Atomic electron affinity
- niobium: 0.92 eV
- rhodium: 1.14 eV
- chromium: 0.68 eV
- cerium: 0.60 eV
- arsenic: 0.80 eV
- iodine: 3.06 eV